Calculated properties

## B4BiPSb2 (R3m, no. 160)
PET-OMAD-S (machine-learned potential) results
remark: without LO-TO splitting
top zone-centre optical mode: 731 cm^-1

## sulvanite-type copper niobium sulfide, temperature: 300, mass of: Nb, mass: 180.9
Boltzmann equation in r²SCAN, with Nb's mass set to 180.9 results
wave-like tunneling fraction of the lattice thermal conductivity at room temperature from the Boltzmann transport equation in r2SCAN with the mass of one element altered: 1.95 %
Γ_4ph/Γ_total of heat-carrying phonons at room temperature (r2SCAN, BTE, mass of one element changed): 11.3 %
mean free path Λ_50 at which the normalized cumulative κ_lat reaches 0.5 (r²SCAN BTE, one element's mass modified, T = 300 K): 61.8 nm
a-axis lattice thermal conductivity κ_lat at room temperature with mass substitution on one element (r2SCAN, phonon BTE): 4.92 W/m·K
κ_L along b at room temperature (r2SCAN, phonon BTE, modified mass for one element): 4.92 W/m·K
lattice thermal conductivity along the c axis at room temperature (BTE, r2SCAN, one element's mass modified): 4.92 W/m·K

## junction between Al0.5In0.5P and Ga0.9375Al0.0625As, strained to GaP0.6875Sb0.3125 (001)
HSE06+SOC results
CBO (Ga0.9375Al0.0625As − Al0.5In0.5P): -0.089 eV
VBO (Al0.5In0.5P − Ga0.9375Al0.0625As): -0.729 eV
calculated band gap of Al0.5In0.5P: 2.201 eV
calculated band gap of Ga0.9375Al0.0625As: 1.383 eV

## FIrO2 (Cc, no. 9)
r²SCAN results
plasmonic FOM (−Re ε/Im ε) at 633 nm: 1.1
α_s (opaque sample): 53 %
width of the photon-energy range with hyperbolic dispersion: 0.58 eV
absorptive part ε_2 of the interband dielectric function averaged from 800 to 2500 nm: 34

## Si(110) contacted by TaSi2, with Li segregation
r²SCAN results
interfacial energy σ: 1.38 J m-2

## Ti6MnGe2 (P-62m)
r²SCAN results
lightness (L*): 76
CIE 1976 a* coordinate: 2
CIELAB b*: 2
chroma C*: 3

## Sr2RhCd (P21/m)
r²SCAN results
theoretical density: 5.40 g/cc
signed distance to the hull of all other phases (positive above): 17 meV/atom
cohesive energy: 2.83 eV atom⁻¹
density of states at the Fermi level: 0.42 per eV per atom

## FH3KO3P (P21/c, no. 14)
r²SCAN+SOC results
magnitude of the valence-band spin splitting: 0.00 meV
valence-band linear Rashba/Dresselhaus spin-splitting coefficient: 0.00 eV Å
spin splitting of the conduction band: 0.00 meV
k-linear conduction-band spin-splitting coefficient: 0.00 eV Å

## W2Ru5Ir (Amm2)
r²SCAN results
absorptive part ε_2 of the interband dielectric function averaged from 800 to 2500 nm: 52

## Al3Ti2 (Fdd2, no. 43)
SOGGA results
near-Fermi-level density of states (DOS, window half-width ≈ 0.2 eV): 0.591 states/eV per atom

## F4KMo (P21/c, no. 14)
r²SCAN results
atomic volume: 15.7 Å^3/atom

## K2Pa2Se5 (Cmce, no. 64)
r²SCAN+rVV10 results
distance to the convex hull: 1 meV/atom
cohesive energy: 4.88 eV atom⁻¹
theoretical density: 6.25 g/cc
SOC-corrected formation energy: -1.657 eV atom⁻¹

## ZrCuSiP (P4/nmm), (110) surface
r²SCAN results
workfunction: 4.15 eV

## α-aluminum oxide (R-3c, no. 167), chromium on the aluminum site, in the growth limit that most favours this defect
r²SCAN with HSE06 band edges results
remark: further charges may be stable
formation energy (charge +2, Fermi level at VBM): -2.54 eV
formation energy (charge +1, Fermi level at VBM): -1.68 eV
formation energy (charge 0, Fermi level at VBM): 0.29 eV
formation energy (charge -1, Fermi level at VBM): 6.69 eV
formation energy (charge -2, Fermi level at VBM): 14.54 eV

## S32Zr23 (P1, no. 1)
HSE results
calculated band gap: 0.00 eV

## CoVS2 (Pnma)
r²SCAN results
atomic volume: 15.4 Å^3/atom

## AlCr3VS8 (R3m)
r²SCAN shifted to the HSE06 gap results
real part of the refractive index at 589 nm with the electric field perpendicular to c: 3.22
c-axis refractive index at 589 nm: 3.23

## Cs3Pu2ScTe6 (C2/m, no. 12)
HSE results
calculated band gap: 1.79 eV

## VIr3 (Pmmn)
r²SCAN results
e-ph coupling constant: 0.400
electron mean free path λ (300 K): 6.389 nm

## Al2IrY (Cmcm, no. 63)
HSE12s results
near-Fermi-level density of states (DOS, window half-width ≈ 0.2 eV): 0.499 states/eV per atom

## La2ZnZrO6 (R-3)
r²SCAN results
absolute value of the nuclear quadrupole coupling constant of zinc: 3.95 MHz
highest zero-field quadrupole resonance frequency of the Zn nuclei: 1.19 MHz
zz component of the Zr electric-field-gradient tensor in its principal axis system: 4.91 ×10²¹ V/m²
quadrupole asymmetry parameter for zirconium: 0.00
absolute value of the nuclear quadrupole coupling constant of zirconium: 20.9 MHz
highest zero-field quadrupole resonance frequency of the Zr nuclei: 6.27 MHz

## BaO3Sb (R-3, no. 148)
r²SCAN+SOC results
r2SCAN band gap with spin-orbit coupling: 1.04 eV
measured: BaO3Sb (breathing-distorted cubic perovskite, Fm-3m): smallest direct gap 2.54 eV (powder, 300 K, diffuse reflectance spectroscopy)

## ordered Na0.75Li0.25F (Cmmm, no. 65)
HSE results
calculated band gap: 9.01 eV

## BaSr2Zn2 (C2/c, no. 15)
r²SCAN results
atomic volume: 39.1 Å^3/atom